* CrPt3 (I4/mmm): DFT-LDA average DOS within approximately ±0.4 eV of the Fermi level 1.089 states/eV per atom, largest local spin magnetic moment μ_spin 1.923 Bohr magnetons [observed: CrPt3 (Pm-3m): ordered moment = 2.88 μB (for Cr, polarized neutron diffraction)]
* hexagonal ordered Hf₀.₅Zr₀.₅NbN₂ (#187): HSE12s average DOS within approximately ±0.4 eV of the Fermi level 0.315 states/eV per atom
* Ba2ScP2 (C2/c), neutral Ba vacancy, 30-atom cell: GGA-PBEsol average DOS within approximately ±0.4 eV of the Fermi level 0.562 states/eV per atom
* triclinic Ca₄PdPt₃In₂ (#1): r²SCAN+SOC average DOS within approximately ±0.4 eV of the Fermi level 0.365 states/eV per atom
* tetragonal NpSi₃ (#123), neutral Si-site vacancy (VSi) (site 2 of 2), 32-atom cell: r²SCAN average DOS within approximately ±0.4 eV of the Fermi level 0.660 states/eV per atom, spin polarization near the Fermi level 0.35 %, largest local spin magnetic moment μ_spin 3.200 Bohr magnetons
* tetragonal Sc₂Pt₃CuSi₄ (#115): GGA-PBEsol average DOS within approximately ±0.4 eV of the Fermi level 0.446 states/eV per atom
* triclinic Hf₃Ge (#1): r²SCAN-L average DOS within approximately ±0.4 eV of the Fermi level 0.844 states/eV per atom
* Ga6N2PAs3 (P1), neutral O interstitial, 24-atom cell: BEEF-vdW average DOS within approximately ±0.4 eV of the Fermi level 0.067 states/eV per atom
* tetragonal Mn₂IrRhCo₂Al₂ (#115), Ru replacing Ir (RuIr), 1 in 4: GGA-PBEsol average DOS within approximately ±0.4 eV of the Fermi level 0.650 states/eV per atom, spin polarization near the Fermi level 75.78 %, total magnetization of the cell 31.2 Bohr magnetons, largest local spin magnetic moment μ_spin 2.917 Bohr magnetons
* monoclinic Pt₄Rh₂NiAl₇ (#12): HISS average DOS within approximately ±0.4 eV of the Fermi level 0.307 states/eV per atom
* tetragonal CaAg₂GaS₄ (#121), P replacing S (PS), 1 in 16: r²SCAN+D3(BJ) average DOS within approximately ±0.4 eV of the Fermi level 0.251 states/eV per atom
* tetragonal Ir₄Zn₃Si (#139), Cu replacing Zn (CuZn) (14-fold site), 1 in 12: r²SCAN average DOS within approximately ±0.4 eV of the Fermi level 0.335 states/eV per atom
* tetragonal ZrPd₂Si₂ (#139), Ge replacing Si (GeSi), 1 in 10: GGA-PBEsol average DOS within approximately ±0.4 eV of the Fermi level 0.517 states/eV per atom
* hexagonal ScCu₂Al₃ (#191), Hf replacing Sc (HfSc), 25% Hf: r²SCAN (remark: doubtful: the k-mesh, or the interpolation on it, may be too coarse) average DOS within approximately ±0.4 eV of the Fermi level 0.288 states/eV per atom
* trigonal Si₃C (#164), neutral C-site vacancy (VC), 32-atom cell: r²SCAN average DOS within approximately ±0.4 eV of the Fermi level 0.150 states/eV per atom
* orthorhombic TiRhSi (#62): r²SCAN+SOC average DOS within approximately ±0.4 eV of the Fermi level 0.692 states/eV per atom
* tetragonal Hf₅NbAu₂ (#115): r²SCAN average DOS within approximately ±0.4 eV of the Fermi level 0.752 states/eV per atom, ω_max(Γ) of the simulation cell 246.2 cm⁻¹, mixing energy relative to Nb₃Au and Hf₃Au in the Pm3̄n structure -21.05 meV atom⁻¹
* ScRhNiZn (F-43m), Fe substituting for Ni, 1 in 8: r²SCAN+rVV10 average DOS within approximately ±0.4 eV of the Fermi level 0.381 states/eV per atom
* tetragonal Y₂RuPt₃Ga₄ (#115), neutral Ga-site vacancy (VGa) (site 1 of 3), 30-atom cell: HSE average DOS within approximately ±0.4 eV of the Fermi level 0.380 states/eV per atom
* orthorhombic ordered Ba₃Sr₀.₅Ca₁.₅Mg (#44): DFT-LDA average DOS within approximately ±0.4 eV of the Fermi level 1.315 states/eV per atom
* hexagonal Y₅Sn₃ (#193): LAK average DOS within approximately ±0.4 eV of the Fermi level 0.553 states/eV per atom
* orthorhombic Ti₅NbIr₆ (#71), on the lattice of Ti5NbCo6: r²SCAN+rVV10 average DOS within approximately ±0.4 eV of the Fermi level 0.494 states/eV per atom
* tetragonal Ba₄SnP (#123): HISS average DOS within approximately ±0.4 eV of the Fermi level 0.429 states/eV per atom
* triclinic Ca₄Ir₄SO₁₃ (#1), middle pair: GGA-PBEsol (remark: doubtful: the cells may differ in a second way, such as a distortion that only some of them made, so their differences needn't come from the stated change) average DOS within approximately ±0.4 eV of the Fermi level 0.542 states/eV per atom